Computed values

SrIn2C4 (P6/mmm, #191) / r2SCAN+rVV10, from the optical spectrum / intraband plasma frequency: 3.52 eV
Li2B4O7 (lithium tetraborate) (I41cd, #110) / at 0 K, r2SCAN / maximum r_ij^S: 1.61 pm/V / constant-strain EO figure of merit n³r in the most favorable direction: 6.0 pm/V / largest clamped electro-optic figure of merit n³r/ε with ε along the field: 1.01 pm/V
Ti2RuAl (P4/mmm, #123) / DFT-PBE / average volume per atom: 15.5 A^3/atom
HfSeTe (P3m1), sheet, 2 layers / DFT-PBE (remark: doubtful) / work function: 4.88 eV
GaBH4 (R3m, #160) / DFT-HSE06 / theoretical minimum direct band gap: 3.74 eV
BaTa2O6 (P4/mmm) / DFT-r2SCAN / E_form: -3.23 eV per atom
Li2MnP2 (I-42d) / DFT-r2SCAN / degree of spin polarization of the current: 100 % / smallest principal plasma frequency: 1.42 eV / maximum plasma frequency over all directions: 2.35 eV / electron mean free path–resistivity product λρ_0: 43.9 10⁻¹⁶ Ω m² / ρλ along the best axis: 33.6 10⁻¹⁶ Ω m² / (ρλ)_max (worst axis): 113.2 10⁻¹⁶ Ω m²
ReRu (Pmma) / DFT-r2SCAN / shear elastic modulus: 212 GPa / Young modulus: 534 GPa
hematite (ferric oxide), transition: Néel / r2SCAN+U fit to orders, Monte Carlo / Néel temperature T_N from a fit to the energies of magnetic orderings: 783 K; vs measured: Néel temperature = 680 °C, or 953 K (hematite, canted antiferromagnet)
YTl2O (P4/nmm, #129) / DFT-r2SCAN / E_form: -1.68 eV per atom
CaF2-type PtGa2 / PET-OMat-S (machine-learned potential) / lowest q = 0 optical phonon frequency ν_opt (minus sign if imaginary): 148.8 1/cm
Li2BiSb (P4/mmm) / DFT-r2SCAN / magnetization M: 0.00 μB/atom
Sc2FeIr3 (P-3m1, #164) / DFT-PBE / crystallographic density D_x: 12.72 g/cm^3 / energy above the convex hull of competing phases: 98 meV per atom / cohesion energy: 6.48 eV per atom / density of states at the Fermi energy: 0.55 per eV per atom
zinc-blende BeSe (F-43m) / DFT-PBEsol / average volume per atom: 16.9 A^3/atom
BaHSBr (P63mc, #186) / r2SCAN+rVV10 / min ω_opt(Γ): 41 1/cm / frequency of the highest optical mode at the Γ point (LO–TO splitting included): 2698 1/cm / average frequency of the IR-active modes: 101 1/cm
Mg2H2O3 (P-3m1, #164), two-dimensional (2D) nanosheet, N = 2 layers / PBE+D3(BJ) / cleavage energy E_cl: 0.57 J m-2
ordered In0.5Ga0.5N (R3m, #160) / DFT-PBEsol / bulk modulus: 154 GPa
Ca3MgSi2O8 (P21/c) / a learned potential, quasi-harmonic to first order, on a structure that the potential relaxed and DFT didn't / orientationally averaged coefficient of linear thermal expansion α at 300 K from a machine-learned interatomic potential: 8.2 10⁻⁶/K / average linear CTE (300–1000 K, MLIP): 9.7 10⁻⁶/K / thermodynamic Grüneisen parameter at 300 K computed with a machine-learned interatomic potential: 1.00 / thermal pressure coefficient αK_T at 300 K (MLIP): 2.51 MPa/K; vs measured: linear thermal expansion coefficient = 13.4 10⁻⁶/K (merwinite, 273 to 1473 K)
FeF2 (iron(II) fluoride) (P-3m1, #164) / r2SCAN+U+rVV10 / maximum atomic magnetic moment μ_max: 3.49 Bohr magnetons / μ_0M: 0.65 T / ferromagnetic stabilization energy relative to the lowest competing magnetic order: -14 meV per magnetic atom; vs measured: FeF2 (P42/mnm): ordered moment = 4.05 μB (for Fe, at a low temperature); FeF2 (amorphous): saturation moment per atom = 1.3 μB (film, approximate; saturated at high field, below 21 K, magnetization)
In2GaN3 (I4/mmm, #139) / PET-MAD-S 1.6 (machine-learned potential) / average volume per atom: 11.6 A^3/atom
CuAlSeS (Pmm2, #25), temperature: 300, carriers: holes, doping: 19 / AMSET in r2SCAN with spin-orbit coupling / p-type carrier mobility at 300 K computed with AMSET: 60 cm² V⁻¹ s⁻¹ / AMSET thermopower at 300 K for 10¹⁹ cm⁻³ hole doping: 333 μV K⁻¹ / maximum p-type power factor at 300 K from AMSET: 12.8 μW/(cm K²)
CsRbTiF6 (P3m1, #156) / PET-MAD-S 1.6+D3(BJ) (machine-learned potential) / Voigt–Reuss–Hill shear modulus: 17.43 GPa / E_VRH: 44.15 GPa / c11: 61.84 GPa / c12: 24.93 GPa / c13: 17.17 GPa / c33: 46.20 GPa
cubic BaTiO3 (Pm-3m), +1.6% biaxial strain in the (110) plane / CHGNet 0.3.0 (machine-learned potential) / average volume per atom: 13.4 A^3/atom; vs measured: unstrained BaTiO3 (Pm-3m): volume = 12.87 Å³/atom (diffraction)
RuNi (R-3m) / PET-OMAD-S (machine-learned potential) / average volume per atom: 12.0 A^3/atom
NaAsTe2 (R-3m, #166) / r2SCAN+rVV10 / crystallographic density D_x: 5.21 g/cm^3 / cohesion energy: 2.70 eV per atom
CsCl-type ThBi / DFT-PBE / magnetization M: 0.00 μB/atom
hexagonal lanthanum chloride (P63/m, #176), (0001) biaxial strain, ε = -4.5% / DFT-PBEsol / lowest q = 0 optical phonon frequency ν_opt (minus sign if imaginary): 82.96 1/cm / mean κ_lat (T = 300 K): 2.866 W/m-K / lattice thermal conductivity κ_⊥ (normal to c) at 300 K: 2.301 W/m-K / κ_ph ∥ c at 300 K: 3.996 W/m-K / lattice thermal conductivity (κ_xx + κ_yy + κ_zz)/3 at 300 K with one isotope per element: 2.890 W/m-K
cesium silver bismuth chloride double perovskite (Fm-3m, #225) / r2SCAN+rVV10 / crystallographic density D_x: 4.29 g/cm^3 / energy above the convex hull of competing phases: -18 meV per atom / cohesion energy: 3.16 eV per atom
SnSiO4 (I41/a) / PET-OMAD-S (machine-learned potential) / bulk modulus: 199 GPa
ScAlN2 (R-3m), -1.6% biaxial strain in the (0001) plane / AM05 / strain energy: 9.460 meV per atom / average in-plane stress (tensile positive): -9.628 GPa
perovskite cerium tantalum nitride (Pnma, #62) / DFT-r2SCAN / theoretical band gap: 0.51 eV
Na3Cu2Te3 (C2/m, #12) / r2SCAN+rVV10 / average volume per atom: 23.9 A^3/atom